Calculated properties

1. AlSb(110) grown on AgGaTe2(110), fit 3: r2SCAN+rVV10 interface separation work (W_sep) 0.57 J m⁻², smallest atom-to-atom distance between the two slabs 2.42 Å, interface dipole energy 0.00 eV
2. WMoS2Te2 (space group Pmm2): vdW-DF-C09 theoretical largest energy gap near the Fermi level 0.619 eV, theoretical E_LUMO − E_HOMO 0.619 eV
3. Ba2OTe (space group P4/nmm, No. 129): HSE06 theoretical direct band gap 2.61 eV, theoretical SOC-corrected band gap 2.37 eV [expt.: band gap = 2.93 eV (single crystal, optical absorption edge), optical gap = 3.0 eV (approximate value)]
4. Ruddlesden–Popper Sr4Ru3O10 (space group Cmce, No. 64): HSE06 theoretical electronic band gap 0.00 eV
5. amorphous Si3N4, interstitial Co, mean over sites: HSE06 (remark: this method missed its lab check in oxides; a learned potential made the glass) ε_vert(+2→+1) − E_VBM 1.91 eV, +2 → +1 charge transition level below the conduction band bottom, atoms fixed in the relaxed structure of charge state +2 2.30 eV, ε_vert(+1→+2) − E_VBM 0.31 eV, +1 → +2 charge transition level below the conduction band bottom, atoms fixed in the relaxed structure of charge state +1 3.91 eV
6. Rb2U3OsO12 (space group C2/m): r2SCAN shifted to the HSE06 gap long-wavelength index of refraction 2.08, high-frequency dielectric constant ε∞ 4.32, n(589 nm) 2.23, zero-frequency electronic birefringence Δn(0) 0.068, birefringence at 589 nm 0.080, photon energy at which the direct absorption coefficient reaches 1 μm⁻¹ 2.23 eV
7. CsMn4O8 (space group C2/m, No. 12): r2SCAN+U valence band effective density of states Nv at 300 K 1.4e+20 per cm³, energy offset ΔE to the next same-spin valence band 2.02 eV, magnitude of the VBM offset between spin channels 1.71 eV
8. GaVO4 (gallium vanadate) (space group Cmcm, No. 63), wavelength: 193: HSE06 with independent particles, at long wavelengths static refractive index (HSE06, independent-particle approximation) 2.01, HSE06 independent-particle birefringence in the long-wavelength limit 0.092
9. Sr2YTaO6 (space group I4/m), electrons: r2SCAN + spin-orbit coupling maximum power factor per unit relaxation time (PF/τ) at 300 K 19 ×10¹⁰ W/(m K² s), maximum power factor per unit relaxation time (PF/τ) at 600 K 45 ×10¹⁰ W/(m K² s), maximum power factor per unit relaxation time (PF/τ) at 900 K 69 ×10¹⁰ W/(m K² s)
10. lanthanum ferrite perovskite (space group Pnma, No. 62): r2SCAN+U and HSE06 high-frequency dielectric constant ε∞ 5.23, ionic part of the relative permittivity 26.7, refractive index (RI) 2.29, optical anisotropy Δn 0.031, below-gap reflectance 0.153, electronic polarisability 8.53 Å³ per formula unit
11. MgZn5S4Se2 (space group P3m1, No. 156): GW (G₀W₀@HSE06) theoretical electronic band gap 3.27 eV
12. amorphous Si–La–Al–O–N (19 at.% Si, 15.3 at.% La, 3 at.% Al, 57 at.% O and 5.6 at.% N): r2SCAN (remark: a learned potential made the glass) theoretical electronic band gap taking tail states into account 3.474 eV
13. AuAgS4 (space group P2/c, No. 13), P_S defect (site 1 of 2), site fraction 1/16: optB88-vdW (remark: doubtful: it includes the strain energy of another functional's geometry) ΔE_sub 0.67 eV
14. I-42d ZnGeP2(110) on P21/m ZrSe3(001): r2SCAN+rVV10 with HSE06 band edges valence-band offset (film minus the substrate) 0.368 eV, conduction-band offset (film minus the substrate) 1.29 eV
15. rhombohedral yttrium oxychloride: r2SCAN+rVV10 bulk modulus B0 43 GPa
16. Ta2Nb3 (space group Fmmm, No. 69): r2SCAN closest Nb–Nb contact distance 2.86 Å, closest Ta–Ta contact distance 2.86 Å
17. Fe3Ga2Si3 (space group P-1, No. 2): r2SCAN nearest-neighbour Fe–Si distance 2.23 Å, nearest-neighbour Fe–Ga distance 2.40 Å
18. CsKAgSb (space group P21/m), -3.6% biaxial strain in the (001) plane: MACE-MPA-0 (machine-learned potential) frequency of the lowest Γ-point optical mode (negative values denote imaginary frequencies) 24.77 cm-1
19. ScAgCuAl (space group F-43m): r2SCAN unit-cell parameter a 6.379 Å, ρ 6.226 g/cc, mean nearest-neighbour distance 2.762 Å
20. Sr2ZrIrO6 (space group Fm-3m, No. 225): r2SCAN modulus of rigidity (G) 84.2 GPa, modulus of elasticity in tension 219 GPa, Poisson ratio 0.30, ρ 7.00 g/cc, bulk modulus 185 GPa, A^U 0.75
21. La3Pd2Pt2Ge4 (space group Immm): r2SCAN Fermi-level DOS including spin-orbit effects 0.61 per eV per atom
22. Cu4SnSiS6 (space group Cm, No. 8): HSE06 electron band mass 0.25 m_0
23. ScCrIr4Ga2 (space group P4/mmm, No. 123): r2SCAN modulus of rigidity (G) 97.2 GPa, modulus of elasticity in tension 255 GPa, Poisson ratio 0.31, ρ 14.5 g/cc, bulk modulus 228 GPa, A^U 0.95
24. orthorhombic zirconium(IV) nitride: r2SCAN a-axis lattice thermal conductivity at 300 K (r2SCAN, phonon BTE) 3.04 W/(m K), b-axis κl at T = 300 K obtained by solving the BTE with the r²SCAN functional 8.06 W/(m K), κL,c(300 K) from DFT (r2SCAN) + phonon BTE 3.66 W/(m K), Λ50 at 300 K (phonon BTE, r2SCAN) 10.6 nm, isotope-pure κph at T = 300 K, averaged over directions (BTE, r2SCAN) 5.00 W/(m K), r2SCAN BTE 4ph share of heat-carrying phonon scattering at T = 300 K 7.6 %
25. MgCd2HgSeTe3 (space group Cm, No. 8): HISS+SOC theoretical Eg^dir 1.307 eV
26. ZrTiPt2Si2 (space group P-4m2, No. 115), biaxially strained by -4.5% in the (001) plane: PBEsol (remark: without LO-TO splitting) highest phonon wavenumber at q = 0 (without LO–TO splitting) 364 cm-1
27. CaCuSb (space group P63/mmc, No. 194), Li_Ca defect, growth conditions giving the lowest defect formation energy: r2SCAN with HSE06 band edges formation energy at the VBM for charge state 0 -0.08 eV, formation energy at the VBM for charge state -1 -0.07 eV
28. LuTa7O19 (space group P-6c2, No. 188): r2SCAN cohesive energy per atom with spin-orbit coupling (SOC) 7.28 eV/atom
29. Mn3Sn (space group Pm-3m, No. 221): r2SCAN (remark: not the ground state; without LO-TO splitting) highest phonon wavenumber at q = 0 (without LO–TO splitting) 186 cm-1
30. Pd2PtZn3 (space group P4/mmm, No. 123): r2SCAN density of states at the Fermi level 0.19 per eV per atom
31. Pd5Al6 (space group Immm, No. 71): r2SCAN bulk modulus B0 152 GPa
32. Pb2VOF6 (space group C2/c, No. 15): r2SCAN+U mean atoms-in-molecules (AIM) charge on Pb 1.64 e, mean atoms-in-molecules (AIM) charge on V 2.25 e, mean atoms-in-molecules (AIM) charge on O -0.92 e, mean atoms-in-molecules (AIM) charge on F -0.77 e